1. Pd5 Sb1 (space group No. 12): DFT-r2SCAN elastic constant C46 -0.5 GPa
2. Ta4NbW5 (space group Cmmm): DFT-PBEsol electronic density of states near the Fermi level (within about 0.4 eV) 0.689 states/eV per atom, highest phonon frequency at q = 0 for the cell used in the calculation 231.5 cm⁻¹
3. Cu2 Ge1 O4 (space group No. 15): SCAN+rVV10 calculated largest energy gap near the Fermi level 1.192 eV, calculated HOMO-LUMO gap 1.192 eV
4. Ga1 Sb1 Te2 Y4 (space group No. 10): r2SCAN+rVV10 mean Bader charge on yttrium atoms 1.68 e, mean Bader charge on gallium atoms -2.05 e, mean Bader charge on antimony atoms -1.82 e, mean Bader charge on tellurium atoms -1.43 e
5. TiO2(B) (space group C2/m), O vacancy, site 4i at 0.13 0 0.5, in the growth that favours it most: r2SCAN with HSE06 band edges (remark: further charges may be stable) defect formation energy ΔHD,q (q = +2, EF = EV) -5.96 eV, defect formation energy ΔHD,q (q = +1, EF = EV) -1.99 eV
6. Cu1 Ni2 Pd1 Sc4 (space group No. 166): DFT-r2SCAN Pd quadrupolar coupling constant CQ (absolute value) 17.6 MHz, highest Pd NQR frequency 5.29 MHz, zz component of the Cu electric-field-gradient tensor in its principal axis system 0.48 ×10²¹ V/m², Cu quadrupolar asymmetry parameter ηQ 0.00, Cu quadrupolar coupling constant CQ (absolute value) 2.56 MHz, highest Cu NQR frequency 1.28 MHz
7. 6H-perovskite Ba3NiIr2O9: r2SCAN+U barium phonon band centre 96 cm⁻¹, nickel phonon band centre 198 cm⁻¹, iridium phonon band centre 186 cm⁻¹, oxygen phonon band centre 376 cm⁻¹
8. In2 Pt1 Sr8 (space group No. 12): DFT-r2SCAN zz component of the In electric-field-gradient tensor in its principal axis system -7.86 ×10²¹ V/m², In quadrupolar asymmetry parameter ηQ 0.77, In quadrupolar coupling constant CQ (absolute value) 147 MHz, highest In NQR frequency 23.2 MHz
9. Au1 Ga1 Te2 (space group No. 1), +0.5% biaxial strain in the (001) plane: r2SCAN+D3(BJ) atomic volume 29.6 Å³ per atom
10. Sr2HfMoO6 (space group Fm-3m): AM05 electronic density of states near the Fermi level (within about 0.2 eV) 0.425 states/eV per atom
11. Al2 Cd1 Cl8 (space group No. 7): r2SCAN+rVV10 formation energy relative to the convex hull 20 meV per atom, crystal binding energy relative to isolated atoms 3.48 eV per atom, ρ_calc 2.59 g/cc
12. β-Ga1.75In0.25O3–β-Ga2O3 heterointerface on a (−201) β-Ga1.75In0.25O3 substrate: a dielectric-dependent hybrid+SOC (remark: this method failed a lab check: barrier for holes) valence-band offset (β-Ga1.75In0.25O3 minus β-Ga2O3) 0.0569 eV
13. Mo2AsP (space group Pmn21): DFT-HSE06 electronic density of states near the Fermi level (within about 0.2 eV) 0.318 states/eV per atom
14. O12 Rb2 Si1 Te3 (space group No. 166): DFT-r2SCAN closest Si–O contact distance 1.78 Å, closest Te–O contact distance 1.87 Å, closest Rb–O contact distance 2.99 Å
15. Cu2InGaS4 (space group I-42m): DFT-r2SCAN low-frequency dielectric constant 10.7
16. Be3 P4 Sb1 (space group No. 11): r2SCAN+rVV10 ρ_calc 3.26 g/cc, crystal binding energy relative to isolated atoms 3.86 eV per atom
17. delafossite CoPdO2 (space group R-3m): revPBE+D3, Reuss's bound, as under hydrostatic pressure incompressibility 206 GPa; vs observed: bulk modulus 224 GPa (3-layer polytype, powder, high-pressure XRD to 10 GPa)
18. Al2 Cu1 Gd1 (space group No. 65): DFT-r2SCAN Cu quadrupolar coupling constant CQ (absolute value) 3.35 MHz, highest Cu NQR frequency 1.85 MHz
19. Ni3 P2 Sc1 (space group No. 12): DFT-r2SCAN incompressibility 182 GPa
20. La2AgP2O (space group C2/m): DFT-r2SCAN elastic constant C46 -12.1 GPa
21. Nb1 Re1 Se4, atomically thin sheet: DFT-PBEsol valence band maximum below the vacuum level 5.37 eV
22. Ir1 La2 Si3 (space group No. 191): DFT-r2SCAN ratio of absorption cross-section to particle volume for a small sphere suspended in water at wavelengths of 400 to 700 nm 14 μm²/μm³, ratio of absorption cross-section to particle volume for a small sphere suspended in water at wavelengths of 700 to 1350 nm 6.0 μm²/μm³
23. Al2 O3 (space group No. 167), Hf(i) migration, corundum, charge state +2: DFT-HSE06 migration energy (Em) parallel to [0 0 1] 2.86 eV
24. Zr6NiGa2 (space group P-62m): DFT-r2SCAN plasma frequency ωp 3.86 eV, vF,rms 3.23 ×10⁵ m/s, product of electrical resistivity ρ and carrier mean free path λ 11.9 ×10⁻¹⁶ Ω m², plasma frequency along the direction where it is lowest 2.32 eV, maximum plasma energy ħω_p 5.82 eV, product of bulk resistivity and mean free path (ρ0λ) along the optimal axis 5.87 ×10⁻¹⁶ Ω m²
25. Ga5N2P2As (space group Imm2), +1% uniaxial strain along [010]: DFT-HSE06 calculated min. direct gap 1.350 eV
26. Al3 Ca1 Ni2 (space group No. 63): DFT-r2SCAN 3d-projected local density of states at the Fermi level per eV per calcium atom 0.45, 3d-projected local density of states at the Fermi level per eV per nickel atom 0.41, 3p-projected local density of states at the Fermi level per eV per aluminum atom 0.33
27. Co1 In3 Sr2 (space group No. 194): DFT-r2SCAN Co quadrupolar coupling constant CQ (absolute value) 19.9 MHz, highest Co NQR frequency 4.26 MHz, zz component of the In electric-field-gradient tensor in its principal axis system -8.41 ×10²¹ V/m², In quadrupolar asymmetry parameter ηQ 0.69, In quadrupolar coupling constant CQ (absolute value) 157 MHz, highest In NQR frequency 25.1 MHz
28. B1 Be1 Li1 O3 (space group No. 2), n-type carriers: HSE06+SOC maximum power factor divided by relaxation time at room temperature with a Seebeck coefficient magnitude of at least 100 μV/K 3.5 ×10¹⁰ W/(m K² s), maximum power factor divided by relaxation time at 600 K with a Seebeck coefficient magnitude of at least 100 μV/K 10 ×10¹⁰ W/(m K² s)
29. Al6 Ga5 Nb3 O24 Zn1 (space group No. 8), (010) surface plane: DFT-r2SCAN surface energy 1.77 J/m²
30. A15 Ti3Pt, at 4.5 GPa: rVV10 softest optical mode frequency at q = 0 (negative if unstable) 114.6 cm⁻¹
31. C4H8Cl2O2Sn (space group No. 14): r2SCAN+rVV10 shifted to the HSE06 gap threshold energy for direct absorption of 1 per micrometer 6.51 eV, calculated onset–gap separation (E_onset − E_gap) 0.17 eV, threshold energy for direct absorption of 10 per micrometer 6.69 eV, optical absorption coefficient for vertical transitions at a wavelength of 589 nm 0.00 per μm, ideal PCE at 0.5 μm absorber thickness (direct transitions only) 0.0 %
32. N2 Ti3 Zr1 (space group No. 74), at 4 GPa: DFT-PBEsol softest optical mode frequency at q = 0 (negative if unstable) 66.56 cm⁻¹